DFT results

crystal & symmetry & system & theory & remark & result & expt. \\
\hline
CuGaTe$_2$(110) [I$\bar{4}$2d] on an InGaAs$_2$(112) [P$\bar{4}$m2] [zincblende (110)] substrate, coincidence cell 2 & - & - & r2SCAN+rVV10 & not checked against measurements & VBO (CuGaTe$_2$ − InGaAs$_2$) 0.40 eV; CBO (CuGaTe$_2$ − InGaAs$_2$) 0.77 eV & - \\
YMg(110) [Pm$\bar{3}$m]/AlN(11$\bar{2}$0) [P6$_3$mc] interface & - & - & r2SCAN+rVV10 & - & shortest film–substrate distance 2.29 Å; dipole potential step across the interface 0.26 eV & - \\
CdMg5S5Se & P3m1 & - & optB86b-vdW & - & calculated smallest direct gap 2.176 eV & - \\
β-beryllium oxide & - & Be vacancy (VBe) & r2SCAN with HSE06 band edges & - & 300 K emission peak width (FWHM) for capture of a CBM electron by the -1 charge state 0.95 eV & - \\
NiGe(101) [Pnma]/TiO$_2$(101) [I4$_1$/amd] interface & - & - & r2SCAN+rVV10 & - & shortest film–substrate distance 1.88 Å; dipole potential step across the interface -0.46 eV & - \\
ordered Mg$_{0.25}$Zn$_{0.75}$Au & P4/mmm & - & DFT (r2SCAN) & - & reflectance at a wavelength of 450 nm 79 %; reflectance at a wavelength of 550 nm 70 %; reflectance at a wavelength of 633 nm 72 %; reflectance at a wavelength of 650 nm 73 % & - \\
Ag$_3$GaZn$_{12}$ & P4/mmm & - & DFT (r2SCAN) & - & interband ε$_2$ at 0.5 eV 94; interband ε$_2$ at 0.75 eV 109; interband ε$_2$ at 1 eV 68; interband ε$_2$ at 1.25 eV 38; interband ε$_2$ at 1.5 eV 22; interband ε$_2$ at 2 eV 11 & - \\
Pt2Sn3 on 4H-SiC(000-1) & - & - & DFT (r2SCAN) & - & interfacial energy 1.17 J/m² & - \\
Cu$_3$Ni$_2$ & P$\bar{3}$m1 & - & MACE-MPA-0 (machine-learned potential) & - & ΔH$_f$ 0.27 eV atom⁻¹ & - \\
Mn$_3$Zn$_5$ & Cmmm & - & DFT (r2SCAN) & - & elastic tensor component C$_{44}$ 72.4 GPa; elastic tensor component C$_{55}$ 87.2 GPa; elastic tensor component C$_{66}$ 67.0 GPa & - \\
ordered Zr$_{0.5}$Ti$_{0.5}$SeS & Pm & 1/1 SL & TM & doubtful: it includes the strain energy of another functional's geometry & ΔH$_f$ -1.40 eV atom⁻¹ & - \\
O$_{28}$S$_8$Sr$_2$Ti & P2$_1$/c & - & DFT (r2SCAN) & - & VB1–VB2 splitting 0.00 eV & - \\
AuCdSb & F-43m & - & DFT (r2SCAN) & - & shortest Au–Cd distance 2.86 Å; shortest Au–Sb distance 2.86 Å & - \\
Cu$_6$F$_{11}$MgO & P1 & - & DFT (r2SCAN) & - & O magnetic moment 0.13 Bohr magnetons & - \\
AlK$_2$NaP$_2$ & Ibam & neutral K vacancy (VK), K-rich conditions & r2SCAN+rVV10 & - & unrelaxed E$_{form}$ 2.26 eV & - \\
LiCoAs & P4/nmm & - & DFT (r2SCAN) & - & site magnetic moment (max.) 0.84 Bohr magnetons; saturation magnetization 0.00 T; absolute DOS spin polarization at E$_F$ 0.00 %; ferromagnetic stabilization energy relative to the lowest competing magnetic order -16 meV per magnetic atom & - \\
Au$_8$Mg$_2$V & C2/m & - & DFT (r2SCAN) & - & magnesium electric field gradient (V$_{zz}$) 0.49 ×10²¹ V/m²; modulus of the magnesium nuclear quadrupole coupling e²Qq/h 2.37 MHz; position of the highest-frequency peak in the magnesium NQR spectrum 0.711 MHz & - \\
CsAu3S2 & P-3m1 & electrons & r2SCAN with spin–orbit coupling & - & Seebeck coefficient at 300 K and a carrier concentration of 1e+18 cm⁻³ -400 uV/K; Seebeck coefficient at 300 K and a carrier concentration of 1e+19 cm⁻³ -228 uV/K; Seebeck coefficient at 300 K and a carrier concentration of 1e+20 cm⁻³ -120 uV/K; Seebeck coefficient at 300 K and a carrier concentration of 1e+21 cm⁻³ -56 uV/K & - \\
B$_2$Ir$_3$Pr & P6/mmm & - & DFT (r2SCAN) & - & Drude plasma frequency 4.15 eV; v$_F$,rms 4.80 ×10⁵ m/s; ρ$_{0λ}$ product 15.2 ×10⁻¹⁶ Ω m²; minimum plasma energy ħω_p 3.57 eV; max. plasma freq. 5.11 eV; ρ$_{0λ}$ along the best axis 9.32 ×10⁻¹⁶ Ω m² & - \\
Al$_2$Br$_8$Ra & P2/c & - & r2SCAN+rVV10 & without LO-TO splitting & ω$_{max}$(Γ) 426 cm^-1 & - \\
C$_{14}$H$_{20}$N$_2$O$_2$ & P2$_1$/c & - & r2SCAN+rVV10 & - & E_above_hull 185 meV atom⁻¹; cohesive energy of the solid 4.62 eV atom⁻¹; density 1.38 g/cm^3 & - \\
AuNiSn & I4/mmm & - & hybrid DFT (HSE06) & - & frequency of the lowest Γ-point optical mode (negative values denote imaginary frequencies) 60.91 cm^-1 & - \\
amorphous Ta31Ti31Si17Te21 oxide & - & - & r2SCAN+rVV10 & a learned potential made the glass & κ$_{min}$ (Cahill-Pohl, 300 K) 0.79 W/m-K; glass-limit thermal conductivity from Cahill's formula for T ≫ Θ$_D$ 0.85 W/m-K; longitudinal sound speed c$_L$ 4.22 km s⁻¹; transverse speed of sound 2.34 km s⁻¹ & - \\
CsIrO$_6$Ta & Imma & - & DFT (r2SCAN) & - & mean atomic spin moment of iridium including its induced spin density 3 Bohr magnetons & - \\
gallium monoxide (GaO) & Immm & - & hybrid DFT (HSE06) & - & high-frequency dielectric constant 4.25; index of refraction 2.06; n$_{max}$ − n$_{min}$ 0.127; sub-bandgap reflectance 0.120; optical polarizability 3.32 Å³ per formula unit & - \\
CuMnNiSe$_3$ & P2$_1$/m & - & r2SCAN+rVV10 & - & copper electric field gradient (V$_{zz}$) 1.49 ×10²¹ V/m²; asymmetry parameter of the electric field gradient at Cu 0.42; modulus of the copper nuclear quadrupole coupling e²Qq/h 7.90 MHz; position of the highest-frequency peak in the copper NQR spectrum 4.06 MHz; nickel electric field gradient (V$_{zz}$) 1.82 ×10²¹ V/m²; asymmetry parameter of the electric field gradient at Ni 0.60 & - \\
AsBi$_2$Sc$_4$Te & P2/m & - & r2SCAN+rVV10 & - & orbital-resolved DOS at E$_F$ for Te 5p (eV⁻¹ per Te atom) 0.050 & - \\
AuNbZr$_2$ & P4/mmm & - & hybrid DFT (HSE06) & - & ΔH$_f$ -0.26 eV atom⁻¹ & - \\
InLi$_8$ & I4/mmm & - & PET-OMat-S (machine-learned potential) & doubtful: it relaxed to a cell whose proportions differ from the given one's by over 8% & compression modulus 17 GPa & - \\
Ca3Au2Ga4 & C2/m & - & DFT (r2SCAN) & - & unscreened Drude plasma energy 3.73 eV; lowest bare plasma energy over all polarisations 2.65 eV; energy of the lowest plasmon mode 12.55 eV; plasmonic quality factor −ε$_1$/ε$_2$ at 633 nm 0.21; opaque-surface solar absorptance α$_{sol}$ 39 %; visible transmittance T$_{vis}$ at a film thickness of 10 nm 21 % & - \\
AlB2-type manganese diboride & - & - & DFT (r2SCAN) & - & compression modulus 196 GPa & bulk modulus = 169.9 GPa (powder, X-ray diffraction in a diamond anvil cell) \\
beta-magnesium pyrophosphate & C2/m & conduction electrons & r2SCAN with spin–orbit coupling & - & maximum PF/τ at 300 K 2.9 ×10¹⁰ W/(m K² s); maximum PF/τ at 600 K 8.0 ×10¹⁰ W/(m K² s); maximum PF/τ at 900 K 14 ×10¹⁰ W/(m K² s) & - \\